Simulation summary

| Crystal | Symmetry | Case | Method | Remark | Result | lab value |
|---|---|---|---|---|---|---|
| ordered In0.6Ga0.2Al0.2P | Cm, No. 8 | external pressure of 6 GPa | DD-RSH-CAM | - | calculated smallest direct gap 2.447 eV | - |
| X2-Y2SiO5 | C2/c | electrons | HSE06 + spin-orbit coupling | - | 600 K Seebeck coefficient when doped to 1e+18 carriers per cubic centimeter -510 μV K⁻¹; 600 K Seebeck coefficient when doped to 1e+19 carriers per cubic centimeter -314 μV K⁻¹; 600 K Seebeck coefficient when doped to 1e+20 carriers per cubic centimeter -136 μV K⁻¹; 600 K Seebeck coefficient when doped to 1e+21 carriers per cubic centimeter -32 μV K⁻¹ | - |
| AgBa4F10 | R-3m, No. 166 | - | DFT-r2SCAN | - | average atomic basin volume of silver from Bader analysis 15.7 Å^3; average atomic basin volume of barium from Bader analysis 24.0 Å^3; average atomic basin volume of fluorine from Bader analysis 15.8 Å^3 | - |
| TlPmGeS4 | P21/m | - | r²SCAN+rVV10 shifted to the HSE06 gap | 4f levels left out | optical absorption edge at 1 μm⁻¹ (direct transitions only) 3.34 eV; calculated blueshift of the absorption onset from the bandgap 0.50 eV; optical absorption edge at 10 μm⁻¹ (direct transitions only) 3.92 eV; absorption coefficient at 589 nm from direct transitions 0.00 per μm; maximum theoretical PV efficiency for a 0.5-micrometer-thick absorber (direct absorption only) 2.4 % | - |
| Zn3AuPtIrZr3 | P-6, No. 174 | - | DFT-r2SCAN | - | optical reflectivity R at 450 nm 56 %; optical reflectivity R at 550 nm 57 %; optical reflectivity R at 633 nm 55 %; optical reflectivity R at 650 nm 54 % | - |
| Cd2SeTe(001)/RhPb2 interface | - | - | DFT-r2SCAN | - | γ_int 0.31 J/m^2 | - |
| tungsten dioxide (WO2) | Pbcn, No. 60 | keeping the SnO2 lattice | SCAN+rVV10 | - | 589 nm reflectivity 43.47 %; index of refraction at 589 nm 3.183; k (589 nm) 2.242; index of refraction at 193 nm 1.914; k (193 nm) 1.067 | - |
| AlIr2DyCa | C2, No. 5 | - | DFT-PBEsol | - | near-Fermi-level density of states (DOS, window half-width ≈ 0.4 eV) 1.361 states/eV per atom; spin polarization P close to the Fermi level -64.46 %; largest local magnetic moment (spin contribution) 4.749 μB | - |
| amorphous Ge32As12Se28Te28 | - | - | r²SCAN+rVV10 | a learned potential made the glass; this method failed its lab check; its conductivities tend to be low | Allen-Feldman thermal conductivity at 100 K 0.131 W/(m·K); Allen-Feldman thermal conductivity at 150 K 0.138 W/(m·K); Allen-Feldman thermal conductivity at 200 K 0.141 W/(m·K); Allen-Feldman thermal conductivity at 250 K 0.142 W/(m·K); Allen-Feldman thermal conductivity at 400 K 0.144 W/(m·K); Allen-Feldman thermal conductivity at 500 K 0.144 W/(m·K) | - |
| FeVP4O14 | P1, No. 1 | - | DFT-HSE06 | - | maximum absolute local magnetic moment on Fe (atomic-sphere integration) 4.12 μB | - |
| Sn2ZrSe4Te2 | P3m1, No. 156 | (0001) biaxial strain, ε = +0.75% | DFT (LDA) | - | near-Fermi-level density of states (DOS, window half-width ≈ 0.2 eV) 0.190 states/eV per atom; strain energy 0.968 meV/atom; average in-plane stress (tensile positive) 0.756 GPa | - |
| CrZn3 | I4/mmm | spins alternating (110) planes | DFT-r2SCAN | - | atomic volume 14.3 Å³ per atom | - |
| Mo3Ta4 | I4/mmm, No. 139 | - | DFT-PBEsol | - | near-Fermi-level density of states (DOS, window half-width ≈ 0.4 eV) 0.850 states/eV per atom | - |
| SnCa3F2 | Cmcm, No. 63 | external pressure of 1 GPa | DFT-r2SCAN | doubtful | harmonic mean of the directional hole effective masses 0.572 m0 | - |
| PrCu3Fe4O12 | Im-3 | - | r²SCAN+U | 4f levels left out | calculated minimum direct band gap 1.01 eV | - |
| gadolinium oxybromide (GdOBr) | P4/nmm, No. 129 | - | r²SCAN+rVV10 | - | electron mass m* in the basal (ab) plane 2.5 m0 | - |
| Fr3Br2Cl | P-3m1, No. 164 | - | r²SCAN+rVV10 | - | Br 4p orbital occupancy per atom 5.8; centroid of the occupied Br 4p PDOS (E_VBM = 0) -0.23 eV; Cl 3p orbital occupancy per atom 5.8; centroid of the occupied Cl 3p PDOS (E_VBM = 0) -0.66 eV | - |
| Mg3Rh2Ba | P6/mmm, No. 191 | - | DFT-HSE06 | - | calculated Eg 0.00 eV | - |
| BeGeAs2 | I-42d, No. 122 | 600 K | DFT-r2SCAN | - | lattice contribution to the thermal conductivity 20 W/(m·K); isotopically pure κph 21 W/(m·K); lattice thermal conductivity κL for 100 nm grains 8.6 W/(m·K); thermal diffusivity α (lattice only) 10 mm²/s; constant-volume heat capacity 2.01 MJ/(m³ K); heat-capacity-weighted anharmonic linewidth (% of frequency) 0.71 | - |
| CuAl3As2Se2 | P-4m2 | N on Se's site, in the growth that favours it most | r²SCAN with HSE06 band edges | further charges may be stable | formation energy in the 0 charge state with the Fermi level at the valence band maximum 2.79 eV; formation energy in the -1 charge state with the Fermi level at the valence band maximum 3.38 eV | - |
| disodium cyanamide (Na2CN2) | C2/m, No. 12 | - | the RPA on formation and cohesion (on r²SCAN's orbitals) | - | RPA cohesive energy 4.26 eV per atom; RPA energy of formation ΔEf -0.53 eV per atom | - |
| L12 Ir3Hf | - | external pressure of 2 GPa | PET-OMAD-S (machine-learned potential) | - | atomic volume 15.0 Å³ per atom | Ir3Hf (Pm-3m) at ambient pressure: volume = 15.13 Å³/atom (diffraction) |
| Hf3Sb | Pm-3m, No. 221 | - | BEEF-vdW | - | near-Fermi-level density of states (DOS, window half-width ≈ 0.2 eV) 1.076 states/eV per atom; average Fermi velocity 3.273 10⁵ m/s; unscreened plasma energy averaged over polarisation directions 4.347 eV; directionally averaged resistivity–mean free path product 10.82 10⁻¹⁶ Ω m² | - |
| GaZrHf | Fmmm, No. 69 | - | DFT-r2SCAN | - | hafnium electric field gradient (Vzz) 10.1 ×10²¹ V/m²; quadrupole asymmetry parameter for hafnium 0.78; abs(CQ) for Hf 826 MHz; frequency of the uppermost Hf NQR line 165 MHz; zirconium electric field gradient (Vzz) 10.6 ×10²¹ V/m²; quadrupole asymmetry parameter for zirconium 0.11 | - |
| KH4F5 | I41/a, No. 88 | Ba_K, under the most favorable growth conditions for the defect | r²SCAN with HSE06 band edges | - | ΔHf (EF = E_VBM + Eg/2) 0.41 eV | - |
| Ti2MnCoIr2Ga2 | P-4m2 | - | DFT-r2SCAN | - | bare intraband plasma frequency ħω_p 2.55 eV; minimum principal-axis bare plasma energy ħω_p,min 2.49 eV; lowest bulk plasmon energy 16.46 eV; solar absorptivity of the opaque material 51 %; T_lum (film thickness 10 nm) 24 %; hyperbolic bandwidth 0.00 eV | - |
| AgPdZrMg | F-43m, No. 216 | - | DFT-r2SCAN | - | reflectance trough wavelength 430 nm; minimum reflectance of the dip 37 % | - |
| GaZr4C2Sb | P-6m2, No. 187 | - | DFT-r2SCAN | - | incompressibility 137 GPa | - |
| Rh3Zr2Mg2 | R-3m, No. 166 | - | DFT-r2SCAN | - | atomic volume 18.3 Å³ per atom | - |
| a-Hf0.48Zr0.28Al0.24O1.88 | - | - | DFT-r2SCAN | a learned potential made the glass | low-frequency dielectric constant 18.930 | - |
| ordered BaIn2.5Al1.5 | P-4m2, No. 115 | (001) biaxial strain, ε = -1.5% | DFT-PBEsol | - | strain energy 3.389 meV/atom; average in-plane stress (tensile positive) -1.347 GPa | - |
| Re3La2B7 | Pcca, No. 54 | - | DFT-r2SCAN | - | plasma frequency 1.42 eV; root-mean-square Fermi velocity 2.06 ×10⁵ m/s; ρ·λ 54.6 ×10⁻¹⁶ Ω m²; lowest plasma frequency ωp 1.29 eV; maximum Drude plasma frequency 1.51 eV; resistivity × MFP along the best axis 44.9 ×10⁻¹⁶ Ω m² | - |